Computed values

Calculations on ordered Ba0.5Sr0.5La (P4mm) with r2SCAN meta-GGA yield a unscreened plasma energy of free electrons of 1.77 eV, a least unscreened plasma energy over polarisations of 1.36 eV, a lowest plasmon of 8.20 eV, a plasmonic quality −ε1/ε2 at 633 nm of 0.72, a sunlight absorbed by an opaque piece of 36 % and a daylight through a 10 nm film of 35 %.
With rMS-RPBEl, we obtain for a slab cut parallel to the (001) plane of Ni4S (with a thickness of about 10 Å) a work function of 4.2 eV.
With r2SCAN meta-GGA, we obtain for AlMg2Si2 (P4/mbm) (remark: metallic, and in good metals electrons carry most of the heat) a bulk over shear modulus of 2.64, a longitudinal sound speed of 6.76 km/s, a transverse sound speed of 3.39 km/s, a mean sound speed of 3.80 km/s, a Debye temperature of 434 K and a minimum lattice thermal conductivity of 1.1 W/(m K).
With r2SCAN with HSE06 band edges, we obtain for a substitutional As impurity at the Se site in ullmannite-type IrBiSe (at the chemical potential limit most favorable to the defect) a formation energy with Fermi level at valence band top (charge 0) of 1.12 eV and a formation energy with Fermi level at valence band top (charge -1) of 1.13 eV.
With r2SCAN meta-GGA, we obtain for In14Mg4Sb17 (Cm) a calculated band gap of 0.0 eV.
With r2SCAN+U, we obtain for Fe3YBa4O12 (P-1) a hole mass (at 25° from the normal to the ac plane) of 0.82 m_e, a hole mass (at 8° from [111]) of 3.1 m_e and a hole mass (at 27° from a) of 4.0 m_e.
With DFT (PBEsol), we obtain for Al5Ga2N7 (R3m) a hole mass (harmonic mean over directions) of 0.682 m_e, a shear modulus (Hill average) of 114.4 GPa, a Young's modulus (Hill average) of 287.6 GPa, an elastic constant C11 of 388.1 GPa and an elastic constant C12 of 119.5 GPa.
With r2SCAN+rVV10 with HSE06 band edges, we obtain for Pnma Ni3B(010) on F-43m BN(111)B (remark: this method failed a lab check: a barrier's change between two metals on one substrate) an electron barrier of 4.58 eV and a hole barrier of 1.21 eV.
With r2SCAN+rVV10, we obtain for hexagonal LaCl3 (P63/m) a field gradient Vzz (La) of -2.89 ×10²¹ V/m², a field gradient's asymmetry (La) of 0.00, a quadrupole coupling size (La) of 14.4 MHz, a highest NQR line (La) of 3.08 MHz, a field gradient Vzz (Cl) of -3.89 ×10²¹ V/m² and a field gradient's asymmetry (Cl) of 0.52. As measured, it has a field gradient asymmetry of 0.49 (for Cl, at about 293 K, by solid-state NMR, on a powder).
Calculations on Pa2Cs2Se5 (Cmce) with r2SCAN+rVV10 yield an energy above hull of 0.0 meV/atom, a cohesive energy of 4.87 eV/atom, a density of 6.70 g/cm³ and a formation energy with spin-orbit coupling of -1.671 eV/atom.
Calculations on Ga2Ni7La3 (R-3m) with r2SCAN meta-GGA yield an interband ε2 (0.5 eV) of 73, an interband ε2 (0.75 eV) of 62, an interband ε2 (1 eV) of 45, an interband ε2 (1.25 eV) of 38, an interband ε2 (1.5 eV) of 35 and an interband ε2 (2 eV) of 21.
With HSE06 hybrid DFT, we obtain for BiGdCa2O6 (R3) a calculated least direct gap of 3.77 eV and a calculated band gap with spin-orbit coupling of 3.60 eV.
With r2SCAN+rVV10, we obtain for W2TlCs3S8 (P-3m1) a field gradient Vzz (Tl) of -4.79 ×10²¹ V/m², a field gradient's asymmetry (Tl) of 0.00, a field gradient Vzz (W) of -5.69 ×10²¹ V/m² and a field gradient's asymmetry (W) of 0.00.
With r2SCAN+rVV10 with HSE06 band edges, we obtain for Na2PtO2(011) grown on rhombohedral Al2O3(01-12) a valence offset (film less substrate) of 2.97 eV and a conduction offset (film less substrate) of -2.04 eV.
Calculations on RhCuS2 (R-3m) with r2SCAN meta-GGA yield a bulk modulus of 110 GPa.
Calculations on Li2KSb3S6 (C2/m) with r2SCAN + spin-orbit coupling yield a r2SCAN gap with the coupling of 0.73 eV.
With r2SCAN with HSE06 band edges, we obtain for interstitial O in LaTa3O9 (Pnma) an emission width at 300 K (electron capture at charge +1) of 0.69 eV.
Calculations on C4H2O4N2 (P21/c) with r2SCAN+rVV10 yield a bulk over shear modulus of 1.79, a longitudinal sound speed of 4.62 km/s, a transverse sound speed of 2.61 km/s, a mean sound speed of 2.90 km/s, a Debye temperature of 409 K and a minimum lattice thermal conductivity of 1.2 W/(m K).
Calculations on Nb2MgCu4Te8 (I-4m2) (temperature: 300) with r2SCAN meta-GGA yield a lattice thermal conductivity along c at 300 K by the Boltzmann equation in r2SCAN of 1.39 W/(m K).
With r2SCAN+rVV10, we obtain for Sn2SiO4 (P42/mbc) a calculated band gap of 1.4 eV.
Calculations on ordered GaTe0.75Se0.25 (P3m1) (under 1.5 GPa pressure) with PET-OMat-S+D3(BJ) (machine-learned potential) yield a volume of 27 Å³ per atom.
With r2SCAN+rVV10, we obtain for C12H12NaO12Tb (C2221) a volume of 10 Å³ per atom.
Calculations on Co4VMg3 (R-3m) with SevenNet-0 (machine-learned potential) yield a formation energy of 0.1 eV per atom.
Calculations on AlZn2Ca8 (Immm) with r2SCAN meta-GGA (remark: metallic, and in good metals electrons carry most of the heat) yield a longitudinal sound speed of 4.20 km/s, a transverse sound speed of 2.27 km/s, a mean sound speed of 2.54 km/s, a Debye temperature of 239 K and a minimum lattice thermal conductivity of 0.49 W/(m K).